DFT results

NiPd (Cmcm) was studied in DFT-r2SCAN, where its spontaneous magnetization equals 0.50 T and its spin polarization at the Fermi level equals -79 %.

Mn2SbAs (P-6m2) was studied in DFT-r2SCAN, where its spontaneous magnetization equals 1.11 T and its spin polarization at the Fermi level equals 5 %.

In experiments on Cs2CuCl4 (I4/mmm), the saturation moment per atom is 0.1457 μB (along c, 2 K, magnetometry). Cs2CuCl4 (Pnma) was studied in r²SCAN+rVV10, where its spontaneous magnetization equals 0.026 T.

AlCrF6 (R-3) was studied in r²SCAN+U, where its spontaneous magnetization equals 0.39 T.

Within DFT-r2SCAN, CoNiRh2 (P4/mmm) is found to have a spontaneous magnetization of 1.13 T and a spin polarization at the Fermi level of -40 %.

Within DFT-r2SCAN, Y5NiIn2 (Pbam) is found to have a spontaneous magnetization of 0.012 T and a spin polarization at the Fermi level of 7 %.

Within DFT-r2SCAN, CdTcF6 (R-3) is found to have a spontaneous magnetization of 0.30 T.

CsCr3Te5 (C2/m) was studied in r²SCAN+rVV10, where its spontaneous magnetization equals 0.41 T and its spin polarization at the Fermi level equals 91 %.